Calculated properties

r2SCAN+rVV10 gives Ba$_{2}$Na$_{5}$O (P-3m1) an average volume per atom of 36.4 Å^3/atom.

PET-OMat-S (machine-learned potential) predicts that TiTaGe2 (Pmmm) has an average volume per atom of 16.5 Å^3/atom.

r2SCAN gives CoThY$_{3}$C$_{3}$ (Imm2) an average volume per atom of 18.5 Å^3/atom.

r2SCAN predicts that Ca$_{2}$AsI (R-3m) (spin-restricted) has an average volume per atom of 31.0 Å^3/atom. Experiment gives Ca2AsI (R-3m) a volume of 31.10 Å³/atom (diffraction).

r2SCAN+rVV10 gives cesium dicyanamide (CsC$_{2}$N$_{3}$) (P-62m) an average volume per atom of 15.8 Å^3/atom.

PBE+D3(BJ) gives ordered Hf$_{0.5}$Ti$_{0.5}$Se$_{2}$ (C2/m) (-1.5% equibiaxial strain in (001)) an average volume per atom of 22.0 Å^3/atom.

r2SCAN gives TaWC$_{2}$ (Imm2) an average volume per atom of 10.9 Å^3/atom.

r2SCAN gives KCaF3 (Pm-3m) an average volume per atom of 17.3 Å^3/atom.

PET-OMAD-S (machine-learned potential) predicts that AgBaTeF (P4/nmm) has an average volume per atom of 24.0 Å^3/atom.

r2SCAN+rVV10 gives Mg$_{5}$SrSbAs$_{3}$ (P3m1) an average volume per atom of 24.1 Å^3/atom.

r2SCAN+U gives perovskite CrTlO$_{3}$ an average volume per atom of 11.1 Å^3/atom.

r2SCAN predicts that breithauptite (NiSb) (P63/mmc) has an average volume per atom of 17.1 Å^3/atom. Measurements on NiSb (P63/mmc) find a volume of 17.28 Å³/atom (diffraction).

r2SCAN gives MgCd (P4/mmm) an average volume per atom of 21.0 Å^3/atom. Measurements on MgCd (Pmma) find a volume of 21.31 Å³/atom (diffraction).

r2SCAN gives PdCo$_{3}$H (Pm-3m) an average volume per atom of 9.9 Å^3/atom.

r2SCAN+rVV10 gives NbHg$_{4}$Cl$_{6}$ (P-31m) an average volume per atom of 24.8 Å^3/atom.

r2SCAN+rVV10 gives ordered Si$_{0.5}$Sn$_{0.25}$Ge$_{0.25}$ (P31m) an average volume per atom of 23.9 Å^3/atom.

r2SCAN gives Cu$_{2}$CaLiAs$_{2}$ (P-3m1) an average volume per atom of 16.8 Å^3/atom.

r2SCAN+rVV10 predicts that Hg$_{4}$Pd (Im-3m) has an average volume per atom of 24.2 Å^3/atom.

r2SCAN gives V$_{2}$ZrH$_{3}$ (P4/nmm) an average volume per atom of 9.5 Å^3/atom.

r2SCAN+U gives Ni$_{3}$TlO$_{6}$ (C2/m) an average volume per atom of 11.8 Å^3/atom.

PBE predicts that KGaGe (P63/mmc) has an average volume per atom of 29.2 Å^3/atom.

PET-OMat-S (machine-learned potential) gives Al2PSb (P-4m2) (-1% uniaxial strain along [100]) an average volume per atom of 25.1 Å^3/atom.

HSE06 predicts that Be$_{2}$ZnN$_{2}$ (P6$_{3}$mc) has an average volume per atom of 8.2 Å^3/atom.

r2SCAN predicts that KNaTeO3 (P-3) has an average volume per atom of 17.2 Å^3/atom.

r2SCAN predicts that BeAs$_{2}$ (I4$_{1}$/amd) has an average volume per atom of 18.8 Å^3/atom.

PBEsol predicts that L12 Al$_{3}$Li has an average volume per atom of 16.0 Å^3/atom.

r2SCAN predicts that TaTiSr$_{2}$O$_{5}$S (P4mm) has an average volume per atom of 14.5 Å^3/atom.

PBE predicts that Re$_{2}$Mo$_{2}$W$_{3}$C$_{7}$ (C2) has an average volume per atom of 10.3 Å^3/atom.

r2SCAN gives Fe$_{3}$NiLi$_{4}$O$_{8}$ (C2/m) an average volume per atom of 8.9 Å^3/atom.

r2SCAN gives beta-tungsten disilicide an average volume per atom of 13.3 Å^3/atom. When WSi2 (I4/mmm) is measured, the volume is 13.48 Å³/atom (diffraction).

r2SCAN gives Cu$_{2}$Ac$_{2}$O$_{5}$ (Cmcm) an average volume per atom of 13.6 Å^3/atom.

PBE gives Pb$_{2}$CSn (P3m1) an average volume per atom of 26.7 Å^3/atom.